First-principles data

crystal; symmetry; system; experimental value; method; volume [Å³ per atom]
CaCdOS; P6_3mc; +1.5% strain applied along the [0001] axis; -; hybrid DFT (HSE06); 19.9
Cs2KTlBr6; Fm-3m; -; -; r2SCAN+rVV10; 38.5
RhNiCu2Al4; Amm2; -; -; DFT (r2SCAN); 12.7
Cs4MgAl6F24; R-3m; -; -; r2SCAN+rVV10; 14.3
TlPb2Br5; I4/mcm; -; -; r2SCAN+rVV10; 30.7
Rb2BiSbO4; C2; +1.5% strain applied along the [100] axis; -; optPBE-vdW; 21.7
BePo; F-43m; -; -; HSE06+D3; 23.6
ZnGePAs; R3m; -; -; hybrid DFT (HSE06); 21.7
Y4Mg7Ge6; C2/m; -; -; DFT (r2SCAN); 21.7
Cu3GaO6; I4_1/amd; -; -; DFT (r2SCAN); 10.4
Zr4Ti4Ag3Hg; I4mm; -; -; SOGGA; 18.6
Sr3Ag2Zn2P4; P-3m1; -; -; optPBE-vdW; 22.9
Hg6S5Se; Pmm2; -; -; DFT (PBEsol); 25.9
InAlSb2; P-4m2; -; -; DFT (PBEsol); 31.6
Cs4Pb3Cl10; I4/mmm; -; -; r2SCAN+rVV10; 36.6
RbTlNpSe3; P2_1/m; -; -; r2SCAN+rVV10; 31.9
Hg2Cr2TaSe6; C2/m; -; -; r2SCAN+rVV10; 24.4
MgHg4Se4Te; I-4m2; biaxial ε∥ = +3.6%, (001) plane; -; vdW-DF2; 34.6
CaAgZnAl2; Imm2; -; -; DFT (PBEsol); 19.6
BeCd2O3; Imm2; -0.8% biaxial strain in the (001) plane; -; MACE-MPA-0+D3(BJ) (machine-learned potential); 12.4
beta-FeB; Pnma; -; volume 8.23 Å³/atom (300 K, diffraction); rev-vdW-DF2; 7.9
Cr2Pt9Cu; I4/mmm; 56% unlike-species pairs, I4/mmm ordering; -; MACE-MPA-0 (machine-learned potential); 14.9
Cu2MgV2O8; P2_1/c; -; volume 11.92 Å³/atom (diffraction); r2SCAN+U; 11.9
Cu2TeF6; R-3; -; -; r2SCAN+D3(BJ); 12.0
MgHfNbC; P2/m; SL with (m, n) = (1, 1); -; r2SCAN+SOC; 16.9
Heusler DyCu2In; -; -; volume 17.91 Å³/atom (diffraction); DFT (r2SCAN); 17.7
LiAgAl2TeSe3; Cm; -; -; DFT (PBEsol); 24.6
CuCoBr2I2; P1; -; -; DFT (PBEsol); 29.8
SrCaY4O8; F-43m; biaxial ε∥ = -2.4%, (001) plane; -; DFT (PBEsol); 15.6
Nb10S16F3; R3m; -; -; r2SCAN+rVV10; 19.1
LuBiO2I2; P4mm; -; -; SevenNet-l3i5+D3(BJ) (machine-learned potential); 23.6
PtCu3; I4/mmm; -; -; vdW-DF2; 14.3